Calculated properties

PET-OMat-S (machine-learned potential) run on Fe2Co5Ni2Si (P4/mmm) finished: bulk modulus = 190 GPa
r2SCAN run on SrIr2In5 (Immm) finished: bulk modulus = 71 GPa
r²SCAN+U run on YMnAlO5 (Pbam) finished: bulk modulus = 196 GPa
r2SCAN run on Fe2TeS3 (Pm) finished: bulk modulus = 59 GPa
r²SCAN+rVV10 run on Cd5SeS4 (R3m) finished: bulk modulus = 61 GPa
PET-MAD-S 1.6 (machine-learned potential) run on Hf4TaN4 (I4/m) finished: bulk modulus = 227 GPa
r2SCAN run on Ni4PdPt3 (P4mm) finished: bulk modulus = 224 GPa
r2SCAN run on ScMg2Ni (Cmcm) finished: bulk modulus = 60 GPa
r²SCAN+U run on KTi(SO4)2·H2O (P21/m) finished: bulk modulus = 40 GPa
r2SCAN run on HfN (P63/mmc) finished: bulk modulus = 274 GPa [expt.: HfN (Fm-3m): bulk modulus 260 GPa]
PET-OMat-S (machine-learned potential) run on LaLuZrGa2 (I-4m2) finished: bulk modulus = 59 GPa
r2SCAN run on BaZnF4 (Cmc21) finished: bulk modulus = 62 GPa
r2SCAN run on Co2Ni (C2/m) finished: bulk modulus = 225 GPa
r²SCAN+rVV10 run on Ba3LaBiS6 (R-3c) finished: bulk modulus = 49 GPa
r²SCAN+rVV10 run on BAsSe3 (C2/m) finished: bulk modulus = 29 GPa
PET-OMat-S+D3(BJ) (machine-learned potential) run on In3GaAlAs5 (Cm) finished: bulk modulus = 59 GPa
r2SCAN run on Mg4PdCu2 (R-3m) finished: bulk modulus = 66 GPa
r2SCAN run on HoRuB2 (Pnma) finished: bulk modulus = 198 GPa
r2SCAN run on α-P3N5 (C2/c) finished: bulk modulus = 153 GPa [expt.: P3N5 (Imm2): bulk modulus 130.3 GPa (powder, high-pressure XRD)]
PET-OMat-S (machine-learned potential) run on Sr3CaMg6Ga2 (R3m) finished: bulk modulus = 24 GPa
r2SCAN run on Sc2MgIr4In (P4/mmm) finished: bulk modulus = 181 GPa
r2SCAN run on GaHfSbO6 (P42nm) finished: bulk modulus = 216 GPa
r2SCAN run on RbMn2S4 (P2/m) finished: bulk modulus = 38 GPa
r2SCAN run on α-ThNi2P2 finished: bulk modulus = 152 GPa